Task: estimate the DFT-r2SCAN result for CaPd5In2 (I4/mmm).
Answer: Ca 3d partial density of states at the Fermi level per eV per Ca atom 0.21, Pd 4d partial density of states at the Fermi level per eV per Pd atom 0.23, In 5s partial density of states at the Fermi level per eV per In atom 0.062 and In 5p partial density of states at the Fermi level per eV per In atom 0.40

Q: What does DFT-r2SCAN give for Pd5CaSrGe2 (P4/mmm, No. 123)?
A: The small-sphere absorption in water over the 400–700 nm range is 24 μm²/μm³ and the small-sphere absorption in water over the 700–1350 nm range is 6.6 μm²/μm³.

Q: What does DFT-r2SCAN give for ZrBeHg (Cmcm)?
A: The small-sphere absorption in water over the 400–700 nm range is 10 μm²/μm³ and the small-sphere absorption in water over the 700–1350 nm range is 3.2 μm²/μm³.

Task: estimate the r2SCAN+U result for ZnMnAs2O7 (P21/c).
Answer: nearest-neighbour As–O distance 1.67 Å, nearest-neighbour Zn–O distance 2.06 Å and nearest-neighbour Mn–O distance 2.11 Å

Q: What does r2SCAN with spin–orbit coupling give for electrons in Sr2Zn2O2TeS (P3m1) (remark: The undoped crystal's own electrons and holes change the coefficient by 10 μV/K or more up to 10¹⁸ per cm³ at 900 K, and the second set's often at heavier doping and lower temperature too. Those values hang on the gap, and on giving electrons and holes the same relaxation time. r2SCAN usually makes a gap too narrow. HSE06 gives these bands a gap of 1.30 eV)?
A: The S at carrier concentration 1e+18 cm⁻³ and T = 900 K is -471 uV/K, the S at carrier concentration 1e+19 cm⁻³ and T = 900 K is -304 uV/K and the S at carrier concentration 1e+20 cm⁻³ and T = 900 K is -126 uV/K.

Task: estimate the LDA (VWN) result for CuAu-type PtNi.
Answer: near-Fermi-level density of states (DOS, window half-width ≈ 0.2 eV) 1.811 states/eV per atom, mean Fermi velocity ⟨vF⟩ 2.863 10⁵ m/s, spin polarization P close to the Fermi level -23.83 % and maximum site-projected spin moment 0.487 μ_B
As measured, Ni0.5Pt0.5 (alloy, Fm-3m) has an ordered moment of 0.28 μB (for Ni, magnetic diffuse neutron scattering).

Task: estimate the DFT-r2SCAN result for Ca2SeF2 (I4/mmm).
Answer: hole effective mass in the ab plane 0.48 mₑ

Q: What does DFT-r2SCAN give for Ga2Zn4Sr (Cmmm, No. 65)?
A: The small-sphere absorption in water over the 400–700 nm range is 10 μm²/μm³ and the small-sphere absorption in water over the 700–1350 nm range is 5.7 μm²/μm³.